- orthorhombic BrILu2S2 [Pmm2]: HSE06+D3(BJ) cell volume per atom 29 Å^3/atom
- CsPrGeI6 [P312]: r2SCAN+rVV10 electron effective mass for density of states calculations 3.0 m_e, effective DOS Nc (T = 300 K) 1.3e+20 cm^-3, energy separation between the two lowest conduction bands 0.21 eV, hole effective mass 3.9 m_e, effective hole mass for density of states calculations 4.5 m_e, Nv at 300 K 2.4e+20 cm^-3
- cubic TiPdCuIn intermetallic [F-43m]: r2SCAN bulk modulus B 147 GPa
- rhombohedral scandium arsenide (Sc3As2) [R-3m]: HSE06 enthalpy of formation -1.2 eV/atom
- tetragonal Ca2Cu3ZnGa4 intermetallic [P-4m2], Sn_Ga defect (site 3 of 3), 1 in 16: SevenNet-l3i5 (machine-learned potential) substitution energy 0.1 eV
- LiNbO3-type magnesium titanium trioxide: r2SCAN EFG tensor eigenvalue Vzz for Mg 0.60 ×10²¹ V/m², EFG asymmetry parameter η at the Mg site 0.00, magnitude of e²qQ/h at the Mg site 2.86 MHz, max. NQR freq. (Mg) 0.859 MHz, EFG tensor eigenvalue Vzz for Ti 2.70 ×10²¹ V/m², EFG asymmetry parameter η at the Ti site 0.00
- Mg4PdAu3 [R-3m]: r2SCAN average Bader volume of Mg 5.6 Å^3, average Bader volume of Pd 25.6 Å^3, average Bader volume of Au 29.4 Å^3
- monoclinic sodium sulfhydrate (NaHS) [P21/m]: PBEsol lowest q = 0 optical phonon frequency ν_opt (minus sign if imaginary) 75.02 cm⁻¹, ⟨ε∞⟩ 3.502, direction-averaged n(0) 1.871
- cubic CaLaAgSn intermetallic [F-43m]: r2SCAN C11 80.3 GPa, C12 36.0 GPa, C44 28.6 GPa
- Bi3InSe6 [R3m]: r2SCAN + spin-orbit coupling (remark: The undoped crystal's own electrons and holes change the coefficient by 10 μV/K or more up to 10¹⁸ per cm³ at 300 K, up to 10¹⁹ at 600 K and up to 10²⁰ at 900 K, and the second set's often at heavier doping and lower temperature too. Those values, of which some even have their sign reversed, hang on the gap, and on giving electrons and holes the same relaxation time. r2SCAN usually makes a gap too narrow. HSE06 gives these bands a gap of 0.29 eV) undoped electrical conductivity over relaxation time along the a axis at 300 K 0.019 ×10¹⁸ per Ω m s, undoped electrical conductivity over relaxation time along the a axis at 600 K 0.38 ×10¹⁸ per Ω m s, undoped electrical conductivity over relaxation time along the a axis at 900 K 1.4 ×10¹⁸ per Ω m s, intrinsic c-axis conductivity normalised by the relaxation time τ at 300 K 0.010 ×10¹⁸ per Ω m s, intrinsic c-axis conductivity normalised by the relaxation time τ at 600 K 0.10 ×10¹⁸ per Ω m s, intrinsic c-axis conductivity normalised by the relaxation time τ at 900 K 0.22 ×10¹⁸ per Ω m s
- rhombohedral tribarium diantimonide (Ba3Sb2) [R-3c]: r2SCAN+rVV10 mean net atomic charge of Ba from Bader analysis 1.30 e, mean net atomic charge of Sb from Bader analysis -1.95 e
- P-6m2 MoP(0001) on F-43m ZnSe(110): r2SCAN+rVV10 (remark: this method failed a lab check: work of separation) ideal work of separation 2.58 J/m^2
- cubic elemental silicon (Si) [Ia-3], +0.5% biaxial strain in the (111) plane: r2SCAN cell volume per atom 18 Å^3/atom; vs observed: unstrained Si (Ia-3): volume 18.26 Å³/atom (diffraction)
- Al3PAs2 [P3m1], on the lattice of Al3PSb2: HSE06 calculated Eg 1.7 eV
- trigonal NbSe3TeW [P3m1]: r2SCAN+D3(BJ)-ATM calculated Eg 0.0 eV
- orthorhombic hafnium rhodium iridium germanide (Hf2RhIrGe2) [Pmc21]: r2SCAN mean net atomic charge of Hf from Bader analysis 1.69 e, mean net atomic charge of Rh from Bader analysis -0.99 e, mean net atomic charge of Ir from Bader analysis -1.43 e, mean net atomic charge of Ge from Bader analysis -0.49 e
- orthorhombic Be23N22Si5 [Pmm2]: HSE06 calculated Eg 4.1 eV
- trirutile F6LiV2: r2SCAN+U interband ε2 at 0.5 eV 1.3, interband ε2 at 0.75 eV 0.11, interband ε2 at 1 eV 1.8, interband ε2 at 1.25 eV 0.70, interband ε2 at 1.5 eV 0.04, interband ε2 at 2 eV 0.00
- beta-hafnium nitride iodide, at 600 K: r2SCAN+rVV10 median group velocity vg of the heat carriers in the direction of maximum thermal conductivity 2.0 km/s, median relaxation time of heat-carrying phonons along the highest-κ direction 9.1 ps
- monoclinic Pt2AuGa4 intermetallic [C2/m]: r2SCAN C44 45.9 GPa, C55 47.4 GPa, C66 6.5 GPa, C15 -4.9 GPa, C25 5.6 GPa, C35 0.2 GPa
- tetragonal barium strontium zinc nitride (BaSrZnN2) [I4mm]: r2SCAN dω/dP of the highest-frequency phonon 7.1 cm-1/GPa, mode Grüneisen parameter of the highest-frequency phonon 0.66, lowest mode gamma of vibrations at 50 cm-1 or higher -0.4, B0 62 GPa
- tetragonal Fe2CoPd9 intermetallic [P4/mmm]: r2SCAN + spin-orbit coupling mL(Co) with spins along the c direction 0.102 μ_B
- monoclinic cesium calcium copper chloride (CsCaCuCl4) [P21/m]: r2SCAN+rVV10 CBM effective mass 0.45 m_e
- 6H-rubidium magnesium hydride: an independent-particle absorption spectrum (r2SCAN, shifted to HSE06's gap) calculated optical absorption edge minus bandgap 1.26 eV, Δn(589 nm) 0.003, refractive index at a wavelength of 589 nm 1.83
- monoclinic BaO8P2Zn2 [P21/c], H_i defect: r2SCAN with HSE06 band edges charge-state transition level (−1/+1) referenced to the VBM 4.12 eV, charge-state transition level (−1/+1) under the CBM 1.99 eV
- monoclinic rubidium protactinium neptunium selenide (Rb2PaNp2Se6) [C2/m]: r2SCAN+rVV10 net spin moment 0.8 μB/atom
- rhombohedral titanium vanadium chromium carbide (TiV2CrC4) [R3m], on the lattice of ZrV2CrC4: PBEsol+DMFT maximum dynamically screened moment of a d shell in the paramagnetic state 0.835 μ_B, maximum equal-time d-shell moment 2.068 μ_B, mass enhancement m*/m 1.551
- triclinic B6K3Nb2O18Ta [P-1]: r2SCAN net spin moment 0.0 μB/atom
- orthorhombic bismuth iron oxide (Bi2Fe2O5) [Cmce]: r2SCAN+U+rVV10 calculated Eg 2.0 eV
- tetragonal ScPt6Cu intermetallic [P4/mmm]: r2SCAN average Bader volume of Sc 8.9 Å^3, average Bader volume of Pt 17.0 Å^3, average Bader volume of Cu 10.1 Å^3
- hexagonal chromium disilicide, neutral Va_Cr defect, Cr-rich: r2SCAN E_f (unrelaxed) 3.12 eV, total moment difference (final − initial) 0.0 μ_B
- tetragonal manganese thallium arsenide (MnTlAs) [P4/nmm]: r2SCAN bulk modulus B 25 GPa